With r²SCAN with HSE06 band edges, we obtain for Mg_In in In2O5Sn (space group No. 63) a transition level ε(-1/0) measured from the VBM of 1.30 eV and a transition level ε(-1/0) measured down from the CBM of 1.62 eV. With r²SCAN+SOC, we obtain for the (10-10) surface of β-SrCN2 (space group R-3m) (5.7 Å film) (remark: doubtful: it includes the strain energy of another functional's geometry) an E_surf of 1.1 J/m^2. Calculations on SrMgIn4Pd2 (space group Immm) with SevenNet-0 (machine-learned potential) yield a Hill-averaged shear modulus G_H of 12.90 GPa, a Young's modulus (Voigt–Reuss–Hill average) of 35.90 GPa, a maximum phonon frequency at Γ (simulation cell) of 277.4 cm⁻¹, a ΔH_mix relative to SrMg5Pd2 (Immm) and SrIn5Pd2 (Immm) of -53.94 meV per atom, a Poisson's ratio from the Hill-averaged bulk and shear moduli of 0.392 and a speed of sound (longitudinal, polycrystalline) of 3.249 km/s. With DFT (r2SCAN), we obtain for AlBa3HO4 (space group No. 62) (300 K) an upper cut-off frequency enclosing 50% of the integrated spectral thermal conductivity κ(ω) of 41 cm⁻¹ and an upper cut-off frequency enclosing 90% of the integrated spectral thermal conductivity κ(ω) of 132 cm⁻¹. Calculations on CuRaSe3Y (space group No. 63) with r²SCAN+rVV10 shifted to the HSE06 gap yield a RI (long-wavelength limit) of 2.52, an ε_∞ of 6.37, a real refractive index (589 nm) of 2.71, a Δn(λ → ∞) of 0.085, an optical anisotropy Δn (589 nm) of 0.100 and a photon energy hν at the 1 per micron onset of direct absorption of 2.58 eV. With DFT (PBEsol), we obtain for Vac_S⁰ (site 1 of 2) in ordered CdS0.8Se0.2 (space group No. 166) (30-atom supercell, elemental reference states) a formation energy of 2.2 eV. With hybrid DFT (HSE06), we obtain for a substitutionally disordered alloy of BaxCa1−xO (x = 0.108) (space group No. 225) a computed E_g of 4.7 eV. Calculations on ErNaO8S2 (space group No. 11) (300 K) with DFT (r2SCAN) yield a median heat-carrier speed in the most thermally conductive direction of 1.8 km/s and a median phonon scattering time for heat-carrying modes in the direction of best heat conduction of 5.3 ps. With DFT (PBEsol), we obtain for Hg2Pd5Ti (space group No. 123) an E_f of -0.5 eV/atom. Calculations on SrCu2(BO3)2 (space group I-42m) with DFT (r2SCAN) yield a B/G ratio of 2.49, a longitudinal wave speed c_L of 5.44 km/s, a transverse elastic wave velocity v_t of 2.79 km/s, a mean sound speed of 3.12 km/s, a θ_D of 403 K and a κ_min of 1.2 W m⁻¹ K⁻¹. Calculations on FeNiPtCu (space group I-4m2) with DFT (r2SCAN) yield a DOS(E_F) (with SOC) of 0.44 per eV per atom and an E_coh (SOC) of 4.75 eV/atom. Calculations on PSc4Se3 (space group No. 65) with DFT (r2SCAN) yield a K_0 of 89 GPa. With DFT (r2SCAN), we obtain for Rh5VZn4 (space group No. 123) a fractional change in magnetic moment per fractional change in volume of 0.61 and a bulk modulus of elasticity of 204 GPa. Calculations on PdSe2 (space group No. 205) (P = 16 GPa) with SG4 (remark: without LO-TO splitting) yield an ω_max(Γ) of 259 cm⁻¹. In the lab, PdSe2 (orthorhombic puckered pentagonal layered, Pbca) at ambient pressure shows a highest zone-centre phonon of 271.5 cm⁻¹ (300 K, Raman). With SevenNet-l3i5 (machine-learned potential), we obtain for GeLa2Lu2OSi (space group No. 123) (superlattice with a 2 + 2 repeat) a K_0 of 94 GPa. With DFT (r2SCAN), we obtain for CsRbV2As4 (space group F-43m) a mean density of states in a window of roughly ±0.2 eV centred on E_F of 0.522 states/eV per atom. Calculations on VO2 (space group P4/ncc) with r²SCAN+U yield a maximum phonon frequency of 931 cm⁻¹, a DOS-weighted average phonon frequency ω_av of 408 cm⁻¹, a Θ_D from the first moment of the phonon DOS of 782 K, a maximum phonon gap width Δω_max of 73 cm⁻¹, a zero-point energy of 75.8 meV per atom and a constant-volume specific heat (Cv, 298 K) of 0.652 J g⁻¹ K⁻¹. In the lab, VO2 (phase not stated) shows a Debye temperature of 700 K (powder, calorimetric, from heat capacity at 150 K, insulating phase). With r²SCAN+rVV10, we obtain for PdS3Sn (space group No. 12) a computed E_g of 1.1 eV. Calculations on Cr2PuSe6Tl3 (space group No. 12) with r²SCAN+rVV10 yield a volume of 25 A^3/atom. With DFT (PBEsol), we obtain for CoPtRu6Si8 (space group No. 6) an average Ru-site bond length (10 nearest neighbors) of 2.626 angstrom. With r²SCAN shifted to the HSE06 gap, we obtain for Cs2Na12S7 (space group P-3) a RI (long-wavelength limit) of 1.90, an ε_∞ of 3.62, a real refractive index (589 nm) of 1.98, a Δn(λ → ∞) of 0.001, an optical anisotropy Δn (589 nm) of 0.004 and an Abbe number V_d of 15. With DFT (r2SCAN), we obtain for AlLa3O6 (space group No. 36) a constant-volume specific heat (Cv, 298 K) of 0.371 J g⁻¹ K⁻¹. With r²SCAN+rVV10, we obtain for C9H10Br3NO (space group P-1) a convex hull distance ΔE_hull of 275 meV per atom, a cohesive energy (E_coh) of 4.46 eV/atom and a density of 2.48 g/cm3. With DFT (r2SCAN), we obtain for GeHfRh (space group No. 62) a Hf 5d PDOS per atom integrated over occupied states of 3.0, an occupied Hf 5d band center relative to the Fermi level of -2.65 eV, a Rh 4d PDOS per atom integrated over occupied states of 8.3, an occupied Rh 4d band center relative to the Fermi level of -3.07 eV, a Ge 4s PDOS per atom integrated over occupied states of 1.3 and an occupied Ge 4s band center relative to the Fermi level of -9.73 eV. With hybrid DFT (HSE06), we obtain for N_S in ottemannite S3Sn2 (multiplicity 4, Wyckoff letter c, fractional position 0.02, 0.25, 0.39) a PL FWHM (300 K, electron capture, initial charge 0) of 0.38 eV. With hybrid DFT (HSE06), we obtain for the inner-shell 3d5/2 electrons of Nb atoms in Ba2InNbO6 (space group No. 225) a binding energy with respect to the top of the valence band of 202.98 eV. Calculations on BaInPtZn (space group No. 160) (+1.5% axial strain in the [0001] direction) with r²SCAN+SOC yield a mean density of states in a window of roughly ±0.2 eV centred on E_F of 0.412 states/eV per atom, a Fermi-surface average of v_F of 5.225 10⁵ m/s, an energy relative to the unstrained structure of 1.003 meV per atom and a uniaxial stress (tension positive) of 0.863 GPa. Calculations on N_O in tetragonal beta-Bi2O3 (Wyckoff position 4d (0, 0.5, 0.4)) with r²SCAN with HSE06 band edges yield a zero-phonon line for electron capture in charge state 0 of 1.63 eV, a d_FC (electron capture, initial charge state 0) of 0.58 eV, a ⟨ħω⟩ (e⁻ capture, initial q = 0) of 43 meV, a lower bound on the Huang–Rhys factor S for electron capture in charge state 0 of 13.4, a configuration-coordinate crossing-point barrier for electron capture by the 0 charge state of 0.48 eV and a free-to-bound emission peak (radiative electron capture, initial q = 0) of 1.05 eV. Calculations on CuOZr6 (space group No. 2) with DFT (r2SCAN) yield a density of states at the Fermi energy of 0.77 per eV per atom. Calculations on K2O2 (space group No. 64) with DFT (r2SCAN) yield a square root of the per-axis mean-square displacement (MSD) of K at 0 K of 0.059 angstrom and a square root of the per-axis mean-square displacement (MSD) of O at 0 K of 0.069 angstrom. With DFT (r2SCAN), we obtain for MoNbV2 (space group No. 123) a Nb 4d PDOS per atom integrated over occupied states of 4.4, an occupied Nb 4d band center relative to the Fermi level of -1.86 eV, a V 3d PDOS per atom integrated over occupied states of 3.9, an occupied V 3d band center relative to the Fermi level of -1.46 eV, a Mo 4d PDOS per atom integrated over occupied states of 5.4 and an occupied Mo 4d band center relative to the Fermi level of -2.10 eV. Calculations on amorphous Si0.64Al0.36O0.693N0.751 with r²SCAN+rVV10 (remark: a learned potential made the glass) yield a ⟨Z*⟩ of Al of 2.78 e, a ⟨Z*⟩ of N of -2.28 e, a ⟨Z*⟩ of O of -1.94 e and a ⟨Z*⟩ of Si of 3.20 e.